First-principles data

As measured, La2Ti2O7 (P21) has a volume of 12.65 Å³/atom (diffraction). With r2SCAN+U, at 300 K with vibrations, we obtain for La2Ti2O7 in P21 a r2SCAN+U volume at 300 K including vibrational effects of 12.89 Å3/atom.